Calculated properties

Task: estimate the r2SCAN + SOC result for Ni₂IrCu in P4/mmm, #123.
Answer: MCA constant -6.38 MJ/m³ and anisotropy energy E_ani -0.63 meV per magnetic atom

Q: What does PBEsol give for Ta₃W₂Mo₃(010) surface in Immm, #71 (d_slab = 4.5 Å)?
A: The work function φ is 4.62 eV.

Q: What does r²SCAN give for pyrochlore Cd₂Ta₂O₇?
A: The B/G is 1.86, the speed of longitudinal sound waves is 6.02 km s⁻¹, the shear wave velocity is 3.37 km s⁻¹, the average sound velocity is 3.75 km s⁻¹, the Debye temperature is 478 K and the minimum lattice thermal conductivity κ_min is 1.3 W/m-K.

Q: What does r2SCAN+rVV10 give for zircon-type HfSiO₄ (100) on top of orthorhombic SrZnO₂ (001)?
A: The W_sep is 2.20 J m⁻², the minimum interfacial distance is 2.22 Å and the interfacial dipole energy is 2.72 eV.

Q: What does r2SCAN+rVV10 give for C₃H₄N₂OS in P2₁/c, #14?
A: The calculated band gap is 3.91 eV.

Task: estimate the r2SCAN+rVV10 with HSE06 band edges result for orthorhombic Rb₂Se₃ (010) deposited on chalcopyrite MgGeP₂ (001).
Answer: valence band step from MgGeP₂ to Rb₂Se₃ -0.24 eV and conduction band step from MgGeP₂ to Rb₂Se₃ -0.79 eV

Q: What does r²SCAN give for CuAlHfS4 in Imma (at 300 K)?
A: The lattice thermal conductivity along the a axis is 3.9 W/m-K, the κ_lat (b axis) is 4.4 W/m-K and the lattice thermal conductivity κ_l in the c direction is 3.2 W/m-K.

Q: What does r2SCAN+rVV10 give for amorphous As44Ge20Se36 (remark: a learned potential made the glass; this method failed its lab check; its conductivities tend to be low)?
A: The κ_AF(300 K) is 0.157 W/m-K and the thermal diffusivity coefficient at 300 K is 0.113 mm²/s.

Q: What does r²SCAN give for ScPt₂In in P6₃/mmc, #194?
A: The atomic volume is 18.6 Å³/atom.

Q: What does r²SCAN give for LiCa₃C₂₀ in Pmmm, #47?
A: The formation energy per atom is -0.03 eV/atom.

Q: What does r2SCAN, with independent particles give for Li2YCu2Te4 in P-3m1 (gap: HSE06, wavelength: 248, period: 100, width: 30, height: 150)?
A: The film refractive index at 248 nm is 2.81 and the Im(ñ) of the film at 248 nm is 2.07.

Q: What does r²SCAN give for SrAu₂P in I-4m2, #119?
A: The ρλ figure of merit for basal-plane transport is 24.19 10⁻¹⁶ Ω m² and the ρ_0λ along c is 15.62 10⁻¹⁶ Ω m².

Task: estimate the r2SCAN+rVV10 result for C₉H₉CuIN₃ in P-1, #2.
Answer: band gap pressure coefficient 12.5 meV/GPa, calculated change in band gap per unit volumetric strain -0.16 eV, calculated rate of change of the minimum vertical gap with the natural logarithm of volume -0.16 eV and bulk modulus 12.6 GPa

Q: What does r²SCAN give for MnCuZn₂ in P4/mmm, #123?
A: The unscreened intraband plasma energy is 6.28 eV, the unscreened plasma energy (minimum over polarisation directions) is 6.14 eV, the lowest plasmon frequency is 13.41 eV, the negative of the ratio of the real to the imaginary part of the permittivity at 633 nm is 0.78, the solar-weighted absorptance of an optically thick sample is 30 % and the daylight transmission at 10 nm thickness is 32 %.

Q: What does PBEsol give for FePtCu(100) surface in Imm2, #44 (d_slab = 5.4 Å)?
A: The work function φ is 4.79 eV.

Q: What does BEEF-vdW give for Zr₂Pt₂S₂Te₅Se in Cm, #8?
A: The calculated band gap is 0.00 eV.

Q: What does r2SCAN+rVV10 give for ferroelectric orthorhombic HfO₂ (210) on top of rhombohedral NaNO₃ (10-11)?
A: The W_sep is 1.09 J m⁻², the minimum interfacial distance is 2.20 Å and the interfacial dipole energy is 0.84 eV.

Q: What does PET-OMat-S (machine-learned potential) give for the (100) surface of ZrMnPt2 in I-4m2 (3.9 Å film)?
A: The E_surf is 1.70 J m⁻².

Task: estimate the r²SCAN result for PbCdSn₂Se₄ in I4/mmm, #139.
Answer: formation energy per atom -0.52 eV/atom

Task: estimate the r2SCAN+rVV10 result for CsGeAsTe₃ in P2₁/m, #11.
Answer: V_zz at the Cs nucleus 6.66 ×10²¹ V/m², EFG asymmetry (Cs) 0.91, size of the Cs NMR quadrupolar coupling C_Q 0.552 MHz, highest pure quadrupole resonance frequency of cesium 0.108 MHz, V_zz at the Ge nucleus -6.25 ×10²¹ V/m² and EFG asymmetry (Ge) 0.13

Task: estimate the r²SCAN result for SrPd2Ga5 in Immm.
Answer: unscreened intraband plasma energy 5.20 eV, unscreened plasma energy (minimum over polarisation directions) 4.46 eV, lowest plasmon frequency 13.52 eV, negative of the ratio of the real to the imaginary part of the permittivity at 633 nm 0.56, solar-weighted absorptance of an optically thick sample 32 % and daylight transmission at 10 nm thickness 21 %

Task: estimate the r²SCAN result for CuAsSe in Pnma, #62.
Answer: density ρ 5.62 g/cc, signed distance to the hull of all other phases (positive above) -33 meV per atom and E_coh 3.27 eV/atom
Experiment gives CuAsSe (Pbcn) a density of 5.5 g/cm³ (single crystal, measured density).

Q: What does r²SCAN give for Au₂Ga in P2₁/m, #11?
A: The atomic volume is 18.4 Å³/atom.
Experimentally, Au2Ga (Cmc21) has a volume of 16.81 Å³/atom (diffraction).

Q: What does r2SCAN+U give for NiTi₂O₅ in Cmcm, #63?
A: The site-averaged Ni spin moment (incl. induced contributions) is 2 μ_B.

Q: What does PBEsol give for Au3PS4 in I-42m?
A: The atomic volume is 20.4 Å³/atom.

Task: estimate the r2SCAN+rVV10 result for Y₆FeBi₂ in P-62m, #189.
Answer: electron occupation of the 4d subshell per yttrium atom 2.1, occupied Y 4d band center relative to the Fermi level -1.67 eV, electron occupation of the 3d subshell per iron atom 6.6, occupied Fe 3d band center relative to the Fermi level -2.70 eV, electron occupation of the 6s subshell per bismuth atom 1.6 and occupied Bi 6s band center relative to the Fermi level -11.48 eV

Task: estimate the PBEsol + SOC result for BaAuAl2 in Cmcm.
Answer: relative increase in electrical resistivity with temperature at 300 K 0.36 % per K, electrical resistivity at 77 K 5.0 μΩ·cm, 8 nm wire resistivity at 300 K along the best of three axes 36 μΩ·cm, current-weighted MFP at 300 K 7.4 nm, Drude lifetime τ_D at T = 300 K 12 fs and electronic thermal conductivity from the Wiedemann–Franz law at 300 K 25 W/m-K

Q: What does PBEsol give for alpha-Ti?
A: The lattice parameter a is 2.901 Å, the length of lattice vector c is 4.590 Å, the density ρ is 4.752 g/cc, the average distance from each atom to its closest neighbor is 2.841 Å, the shortest Ti–neighbor distance in the first coordination shell is 2.841 Å and the largest Ti–ligand distance in the first coordination shell is 2.901 Å.
Measurements on it find a = 2.95, c = 4.71 Å (hcp) and a density of 4.51 g/cm³ (α, hcp, 293 K).

Q: What does r²SCAN give for LaZrCu in Cmcm?
A: The PDOS(E_F) of lanthanum 5d orbitals per eV per atom of La is 1.00, the PDOS(E_F) of lanthanum 4f orbitals per eV per atom of La is 0.11, the PDOS(E_F) of zirconium 4d orbitals per eV per atom of Zr is 1.02 and the PDOS(E_F) of copper 3d orbitals per eV per atom of Cu is 0.12.

Task: estimate the r²SCAN result for Zr₁₂C₆AsP₂Se₃ in P-62m, #189.
Answer: density ρ 6.549 g/cc, average distance from each atom to its closest neighbor 2.444 Å, lattice parameter a 6.019 Å, length of lattice vector c 12.45 Å, average distance between P and its 6 nearest neighbours 2.688 Å and average distance between As and its 6 nearest neighbours 2.716 Å

Q: What does r2SCAN shifted to the HSE06 gap give for Sr₄ZnRe₂O₁₂ in R-3m, #166?
A: The E_onset (direct absorption, α = 1/μm) is 3.34 eV, the calculated blueshift of the absorption onset from the bandgap is 0.06 eV, the E_onset (direct absorption, α = 10/μm) is 3.52 eV, the direct optical absorption coefficient α at λ = 589 nm is 0.00 per μm and the photovoltaic efficiency limit of a 0.5 μm film from direct optical transitions is 2.1 %.

Task: estimate the HSE06 + SOC result for the InₓAl₁₋ₓN (x = 0.375)/AlₓGa₁₋ₓN (x = 0.25) interface, (0001) orientation, at the in-plane lattice constant of ZnO.
Answer: conduction band step from In₀.₃₇₅Al₀.₆₂₅N to Al₀.₂₅Ga₀.₇₅N 0.571 eV and calculated energy gap of Al₀.₂₅Ga₀.₇₅N 3.445 eV